First-principles data

## InAlAsSb (#25), (001) plane strained biaxially by +2.4%
GGA-PBE results
atomic volume: 30.1 Å^3/atom

## rock-salt lanthanum monotelluride (#225)
AM05 results
atomic volume: 32.9 Å^3/atom
lab value: volume = 33.11 Å³/atom (diffraction)

## WMo2Si6 (#21)
r²SCAN results
compression modulus: 228 GPa

## Ba2AsCl (#166)
r2SCAN+rVV10 results
ΔHf: -2.03 eV per atom

## InSnF3(0001) surface (#148), against: CdTe
band alignment (HSE06, as a correction to r2SCAN+rVV10) results
HSE06 conduction band offset relative to CdTe: 1.64 eV
hole barrier height Φh from CdTe (HSE06): -0.49 eV
lower of the HSE06 electron and hole injection barriers from CdTe: -0.49 eV

## KCd2AlS4 (#121)
r2SCAN+rVV10 results
theoretical density: 3.66 g/cm3
cohesive energy: 3.55 eV per atom

## W2Se3Te (#12), isolated sheet, 2L
PBE+D3(BJ) results
energy of cleavage: 0.63 J/m2

## Cs2NaRhCl6 (#225)
GGA-PBE results
theoretical density: 3.51 g/cm3
energy above the convex hull of competing phases: -27 meV atom⁻¹
cohesive energy: 3.16 eV per atom